First-principles data

FeO(OH) in P1, No. 1 by r²SCAN -> highest magnetic moment on any atom 3.85 Bohr magnetons, saturation magnetization 0.96 T, ferromagnetic stabilization energy relative to the lowest competing magnetic order -210 meV per magnetic atom [experiment: FeO(OH) (Pnma): ordered moment = 4.45 μB (for Fe, at 15 K, by neutron diffraction, on a powder); FeO(OH) (goethite, Pnma): saturation magnetisation = 0.0025 T (weak parasitic ferromagnetism, approximate)]
HgMo3Te3 in P63/m by r²SCAN -> highest magnetic moment on any atom 0.04 Bohr magnetons, saturation magnetization 0.02 T, abs((N_↑ − N_↓)/(N_↑ + N_↓)) at EF 13 %
Li2Mn3O6 in C2/m by r²SCAN -> highest magnetic moment on any atom 3.17 Bohr magnetons, saturation magnetization 0.00 T, ferromagnetic stabilization energy relative to the lowest competing magnetic order -56 meV per magnetic atom
NiAs-type CrTe in P63/mmc, No. 194 by PBE -> highest magnetic moment on any atom 3.64 Bohr magnetons, saturation magnetization 0.97 T, abs((N_↑ − N_↓)/(N_↑ + N_↓)) at EF 36 %, ferromagnetic stabilization energy relative to the lowest competing magnetic order 13 meV per magnetic atom [experiment: ordered moment = 2.45 μB (NiAs type, for Cr), saturation magnetisation = 0.31 T (hexagonal pyrrhotite structure, 298 K)]